DFT results

| compound | space group | system | observed | functional | remark | result |
|---|---|---|---|---|---|---|
| Sr2La2MgMnO8 | P4/mmm | - | - | r2SCAN+U | - | CBM effective mass 0.43 m_e |
| Ti6VNi5 | P2/m | - | - | r2SCAN | - | Ti–Ni nearest-neighbor distance 2.49 angstrom; Ti–V nearest-neighbor distance 2.66 angstrom |
| AgMg2InS4 | I-42m | Mg vacancy | - | HSE06 | further charges may be stable | (−/2−) level relative to the valence band maximum 1.21 eV; (−/2−) level's depth below the conduction band minimum 1.60 eV |
| CuAu-ordered CuInTe2 | P-4m2 | - | CuInTe2 (I-42d): band gap 0.95 eV | LDA | - | theoretical band gap 0.00 eV |
| tetragonal Y2RhIr3Ga4 | P-4m2, No. 115 | - | - | r2SCAN | - | elastic modulus c11 199 GPa; elastic modulus c12 110 GPa; elastic modulus c13 136 GPa; elastic modulus c33 204 GPa; elastic modulus c44 24.0 GPa; elastic modulus c66 39.2 GPa |
| monoclinic In2GaSn3 | C2/m, No. 12 | - | - | r2SCAN | - | unscreened Drude plasma frequency ħω_p 7.18 eV; smallest principal Drude plasma energy ħω_p 7.06 eV; first (lowest) plasmon energy 12.72 eV; plasmonic quality factor −ε1/ε2 at 633 nm 2.6; solar energy absorption of an opaque layer 11 %; daylight transmittance of a 10 nm film 16 % |
| CdSiAsP | I212121 | Si vacancy | - | r2SCAN with HSE06 band edges | further charges may be stable | zero-phonon line for hole capture in charge state -3 1.36 eV; E_rel (h⁺ capture at q = -3) 0.26 eV; avg. phonon energy (h⁺ capture at q = -3) 15 meV; lower bound on the Huang–Rhys factor S for hole capture in charge state -3 17.2; classical nonradiative hole-trapping barrier (defect charge -3 before capture) 1.14 eV; luminescence peak if a centre of charge -3 captures a hole radiatively 1.09 eV |
| trigonal In2TeO6 | P321, No. 150 | - | - | r2SCAN | - | elastic modulus c11 268 GPa; elastic modulus c12 120 GPa; elastic modulus c13 127 GPa; elastic modulus c33 211 GPa; elastic modulus c44 74.1 GPa; elastic modulus c14 0.9 GPa |
| Cu3AlTe4 | P-43m | - | - | r2SCAN | - | average Bader volume per Cu atom 15.8 Å3; average Bader volume per Al atom 7.6 Å3; average Bader volume per Te atom 35.8 Å3 |
| hexagonal YZrNi2P2 | P63/mmc, No. 194 | - | - | r2SCAN | - | volume 15.8 A^3/atom |
| fcc Cu (111) on a cubic Si (110) substrate, lattice match 4 | - | - | - | r2SCAN+rVV10 | - | minimum atom–atom distance between film and substrate 2.26 angstrom; interface dipole potential -0.192 eV |
| LiSrLa3MnO8 | Amm2 | - | - | r2SCAN+U | - | electron density-of-states effective mass 4.2 m_e; effective density of states in the conduction band at room temperature 2.2e+20 cm^-3; CB1–CB2 separation within the CBM spin channel 0.76 eV; hole effective mass 3.0 m_e; density of states effective mass of holes 3.0 m_e; valence-band effective DOS at room temperature 1.3e+20 cm^-3 |
| triclinic Y11Ir5O28 | P1, No. 1 | - | - | r2SCAN | - | Ir–O nearest-neighbor distance 1.92 angstrom; Y–O nearest-neighbor distance 2.14 angstrom |
| orthorhombic MgSi2B12 | Pnma, No. 62 | CB electrons | - | HSE06 + SOC | - | Seebeck coefficient at 900 K and a carrier concentration of 1e+18 cm⁻³ -660 μV K⁻¹; Seebeck coefficient at 900 K and a carrier concentration of 1e+19 cm⁻³ -462 μV K⁻¹; Seebeck coefficient at 900 K and a carrier concentration of 1e+20 cm⁻³ -268 μV K⁻¹; Seebeck coefficient at 900 K and a carrier concentration of 1e+21 cm⁻³ -108 μV K⁻¹ |
| monoclinic K2InGaBr4 | P2/m, No. 10 | - | - | r2SCAN+rVV10 | - | occupied Ga 4s band center relative to the valence band maximum -3.25 eV; Ga 4p orbital occupancy per atom 0.8; Br 4p orbital occupancy per atom 5.5; occupied Br 4p band center relative to the valence band maximum -2.18 eV |
| TaMoSi2C4 | P3m1 | at 4 GPa | - | PET-OMAD-S (machine-learned potential) | - | softest optical mode frequency at q = 0 (negative if unstable) 65.80 1/cm |